First-principles data

crystal & symmetry & case & theory & remark & result & experimental value \\
\hline
HoWO$_4$Cl & C2/m, #12 & - & r2SCAN & - & phonon entropy at 50 K 20.3 J/(mol K); phonon entropy at 100 K 59.5 J/(mol K); phonon entropy at 200 K 128.8 J/(mol K); phonon entropy at 298 K 179.9 J/(mol K); phonon entropy at 600 K 285.6 J/(mol K); phonon entropy at 1000 K 369.6 J/(mol K) & - \\
Ni$_6$In$_2$N(111) & Fm$\bar{3}$m, #225 & 13.0 Å film & PBEsol+DMFT & - & Sommerfeld coefficient γ 23.274 mJ/(mol K²) & - \\
Y4GaCSb & Cmcm & - & r2SCAN & - & hull distance 28 meV per atom; cohesive energy E$_c$ 5.02 eV/atom; N(E$_F$) 0.12 per eV per atom; unrenormalized Sommerfeld coefficient γ$_0$ 1.96 mJ/(mol K²); density ρ 5.28 g cm⁻³; SOC-corrected formation energy -0.809 eV/atom & - \\
Nb$_5$Si & Cmmm, #65 & - & r2SCAN & - & hull distance 115 meV per atom; cohesive energy E$_c$ 6.35 eV/atom; N(E$_F$) 0.72 per eV per atom; unrenormalized Sommerfeld coefficient γ$_0$ 10.20 mJ/(mol K²); density ρ 7.92 g cm⁻³ & - \\
MnRh$_4$Al$_3$ & I4/mmm, #139 & - & r2SCAN & - & hull distance 0.0 meV per atom; cohesive energy E$_c$ 5.50 eV/atom; N(E$_F$) 0.15 per eV per atom; unrenormalized Sommerfeld coefficient γ$_0$ 2.88 mJ/(mol K²); density ρ 8.48 g cm⁻³ & - \\
Mn$_2$RhAuN & P4/mmm, #123 & - & r2SCAN & - & hull distance 1 meV per atom; cohesive energy E$_c$ 4.44 eV/atom; N(E$_F$) 0.40 per eV per atom; unrenormalized Sommerfeld coefficient γ$_0$ 4.75 mJ/(mol K²); density ρ 10.78 g cm⁻³; SOC-corrected formation energy -0.422 eV/atom & - \\
VGe$_2$ & P6$_2$22, #180 & - & PBEsol+DMFT & - & Sommerfeld coefficient γ 8.187 mJ/(mol K²) & - \\
CmSiO$_4$ & I4$_1$/amd, #141 & - & r2SCAN & - & hull distance 101 meV per atom; cohesive energy E$_c$ 6.27 eV/atom; N(E$_F$) 0.40 per eV per atom; unrenormalized Sommerfeld coefficient γ$_0$ 1.14 ×10⁻⁴ k_B/K per atom; density ρ 7.34 g cm⁻³; total moment μ$_{tot}$ 6 μB per formula unit & - \\
Cu$_6$AlSn & P$\bar{6}$m2, #187 & - & r2SCAN & - & hull distance 45 meV per atom; cohesive energy E$_c$ 3.83 eV/atom; N(E$_F$) 0.29 per eV per atom; unrenormalized Sommerfeld coefficient γ$_0$ 5.44 mJ/(mol K²); density ρ 8.37 g cm⁻³; SOC-corrected formation energy -0.056 eV/atom & - \\
HfZr$_2$Ir$_2$In$_3$ & Amm2, #38 & - & r2SCAN & - & hull distance 0.0 meV per atom; cohesive energy E$_c$ 5.62 eV/atom; N(E$_F$) 0.32 per eV per atom; unrenormalized Sommerfeld coefficient γ$_0$ 6.00 mJ/(mol K²); density ρ 11.3 g cm⁻³; SOC-corrected formation energy -0.718 eV/atom & - \\
LaGaTeO$_6$ & P$\bar{3}$1c, #163 & - & r2SCAN & - & Cv (T = 50 K) 27.9 J/(mol K); Cv (T = 100 K) 68.4 J/(mol K); Cv (T = 200 K) 131.4 J/(mol K); Cv (T = 298 K) 168.3 J/(mol K); Cv (T = 600 K) 207.0 J/(mol K); Cv (T = 1000 K) 217.8 J/(mol K) & - \\
NiPtSn$_2$ & P$\bar{3}$m1, #164 & - & r2SCAN & - & hull distance 0.0 meV per atom; cohesive energy E$_c$ 4.65 eV/atom; N(E$_F$) 0.41 per eV per atom; unrenormalized Sommerfeld coefficient γ$_0$ 3.84 mJ/(mol K²); density ρ 10.95 g cm⁻³; SOC-corrected formation energy -0.416 eV/atom & - \\
Pd$_5$Au$_2$ & C2/c, #15 & - & r2SCAN & - & hull distance 39 meV per atom; cohesive energy E$_c$ 3.93 eV/atom; N(E$_F$) 1.11 per eV per atom; unrenormalized Sommerfeld coefficient γ$_0$ 18.34 mJ/(mol K²); density ρ 13.97 g cm⁻³; SOC-corrected formation energy -0.033 eV/atom & - \\
Y$_2$Rh$_2$In & Immm, #71 & - & PBEsol+DMFT & - & Sommerfeld coefficient γ 7.705 mJ/(mol K²) & - \\
A15 V3Pd & Pm-3n & - & r2SCAN & - & direction-averaged CLTE at 300 K 7.256 10⁻⁶/K; macroscopic Grüneisen parameter at 300 K 1.595; constant-pressure heat capacity (Cp) at 300 K 96.92 J/(mol K); S(298.15 K) 117.28 J/(mol K) & - \\
Sm$_2$BiO$_2$ & I4/mmm, #139 & - & r2SCAN & 4f levels left out & N(E$_F$) 0.13 per eV per atom; unrenormalized Sommerfeld coefficient γ$_0$ 1.55 mJ/(mol K²); density ρ 8.37 g cm⁻³; density of states at the Fermi level with spin-orbit coupling 0.11 per eV per atom & - \\
V$_6$WRe & P4/mmm, #123 & - & r2SCAN & - & hull distance 9 meV per atom; cohesive energy E$_c$ 5.62 eV/atom; N(E$_F$) 1.12 per eV per atom; unrenormalized Sommerfeld coefficient γ$_0$ 21.04 mJ/(mol K²); density ρ 10.25 g cm⁻³; SOC-corrected formation energy -0.168 eV/atom & - \\
Al2O3 & C2/m & - & r2SCAN & - & Cv (T = 50 K) 2.0 J/(mol K); Cv (T = 100 K) 15.0 J/(mol K); Cv (T = 200 K) 52.5 J/(mol K); Cv (T = 298 K) 78.5 J/(mol K); Cv (T = 600 K) 109.5 J/(mol K); Cv (T = 1000 K) 119.0 J/(mol K) & Al2O3 (α, corundum, R-3c): heat capacity = 79.04 J/(mol K) (298 K) \\
CsCl-type CsI & - & at 1 GPa & r2SCAN & - & direction-averaged CLTE at 300 K 32.63 10⁻⁶/K; macroscopic Grüneisen parameter at 300 K 1.876; constant-pressure heat capacity (Cp) at 300 K 52.28 J/(mol K); S(298.15 K) 116.74 J/(mol K) & CsI (Pm-3m) at ambient pressure: linear thermal expansion coefficient = 48.3 10⁻⁶/K, Grüneisen parameter = 2 (expansion), heat capacity = 52.8 J/(mol K) (298 K), standard entropy = 123.1 J/(mol K) (298.15 K, evaluated compilation) \\
CoAu2Al2 & I4/mmm & - & PBEsol+DMFT & - & Sommerfeld coefficient γ 68.40 mJ/(mol K²) & - \\
Ca$_3$Pt$_2$As$_4$ & C2/m, #12 & - & r2SCAN & - & hull distance 68 meV per atom; cohesive energy E$_c$ 4.27 eV/atom; N(E$_F$) 0.34 per eV per atom; unrenormalized Sommerfeld coefficient γ$_0$ 7.11 mJ/(mol K²); density ρ 6.89 g cm⁻³; SOC-corrected formation energy -1.022 eV/atom & - \\
Ta$_3$TiCN$_3$ & Pm, #6 & - & PBEsol+DMFT & - & Sommerfeld coefficient γ 12.296 mJ/(mol K²) & - \\
AgAu$_8$Zn$_2$ & C2/m, #12 & - & r2SCAN & - & hull distance 12 meV per atom; cohesive energy E$_c$ 3.13 eV/atom; N(E$_F$) 0.27 per eV per atom; unrenormalized Sommerfeld coefficient γ$_0$ 6.9 mJ/(mol K²); density ρ 16.21 g cm⁻³; SOC-corrected formation energy -0.116 eV/atom & - \\
a-In$_{20.2}$Ga$_{7.7}$Sn$_{5.1}$W$_{3.7}$O$_{63.2}$ & - & - & r2SCAN+rVV10 & a learned potential made the glass & vibrational entropy (300 K) 2.55 k_B per atom; ZPE 65.7 meV per atom & - \\
Ga2 La1 Y1 Zn2 & P-3m1 & - & r2SCAN & - & hull distance 7 meV per atom; cohesive energy E$_c$ 3.42 eV/atom; N(E$_F$) 0.45 per eV per atom; unrenormalized Sommerfeld coefficient γ$_0$ 6.30 mJ/(mol K²); density ρ 6.36 g cm⁻³ & - \\
Nd$_2$Cu(SO$_4$)$_2$(TeO$_3$)$_2$ & P$\bar{1}$, #2 & - & r2SCAN & - & phonon entropy at 50 K 40 J/(mol K); phonon entropy at 100 K 128 J/(mol K); phonon entropy at 200 K 296 J/(mol K); phonon entropy at 298 K 430 J/(mol K); phonon entropy at 600 K 727 J/(mol K); phonon entropy at 1000 K 974 J/(mol K) & - \\
CaPd9Bi2 & P4/mmm & - & r2SCAN & - & hull distance 13 meV per atom; cohesive energy E$_c$ 3.97 eV/atom; N(E$_F$) 0.26 per eV per atom; unrenormalized Sommerfeld coefficient γ$_0$ 7.3 mJ/(mol K²); density ρ 11.43 g cm⁻³; SOC-corrected formation energy -0.305 eV/atom & - \\
Rb$_2$CuBr$_2$Cl$_2$ & Cmce, #64 & - & r2SCAN+rVV10 & - & Cv (T = 50 K) 89.6 J/(mol K); Cv (T = 100 K) 137.9 J/(mol K); Cv (T = 200 K) 163.1 J/(mol K); Cv (T = 298 K) 168.7 J/(mol K); Cv (T = 600 K) 172.9 J/(mol K); Cv (T = 1000 K) 174.3 J/(mol K) & - \\
Cu$_3$Au$_8$ & C2/m, #12 & - & r2SCAN & - & hull distance 21 meV per atom; cohesive energy E$_c$ 3.57 eV/atom; N(E$_F$) 0.28 per eV per atom; unrenormalized Sommerfeld coefficient γ$_0$ 7.3 mJ/(mol K²); density ρ 16.63 g cm⁻³; SOC-corrected formation energy -0.026 eV/atom & - \\
YbRh$_2$Ge$_2$ & I4/mmm, #139 & - & r2SCAN & - & hull distance 0.0 meV per atom; cohesive energy E$_c$ 5.04 eV/atom; N(E$_F$) 0.49 per eV per atom; unrenormalized Sommerfeld coefficient γ$_0$ 5.80 mJ/(mol K²); density ρ 9.95 g cm⁻³; SOC-corrected formation energy -0.909 eV/atom & - \\
In$_5$Sn$_2$Bi$_4$ & P2/m, #10 & - & r2SCAN+rVV10 & - & hull distance 112 meV per atom; cohesive energy E$_c$ 2.68 eV/atom; N(E$_F$) 0.38 per eV per atom; unrenormalized Sommerfeld coefficient γ$_0$ 9.8 mJ/(mol K²); density ρ 8.30 g cm⁻³; SOC-corrected formation energy 0.082 eV/atom & - \\
T′-La2CuO4 & I4/mmm & - & PBEsol+DMFT & - & Sommerfeld coefficient γ 2.814 mJ/(mol K²) & - \\